Computed values

Compound, Space group, System, Theory, Remark, Mean atomic volume [Å³/atom], measured
PbFCl-type barium hydride chloride, -, -, r²SCAN+rVV10, -, 22.9, volume = 23.29 Å³/atom (diffraction)
LaPtBiO, P4/nmm, -, r2SCAN, -, 21.3, -
Ca₄Ni₃C₄N, C2/m, -, r2SCAN, -, 15.3, -
Cr2MnC3, P-62m, no spin, r2SCAN, -, 8.0, -
HfZrAs₂S₂, Imm2, -, HSE06, -, 18.9, -
TaAuCuZn, F-43m, -, rMS-RPBEl, -, 15.2, -
BaBiNpO2, P1, -, r²SCAN+rVV10, -, 25.6, -
MnCdSe2, P-6m2, 4 + 4 superlattice, PBEsol, not the ground state, 20.2, -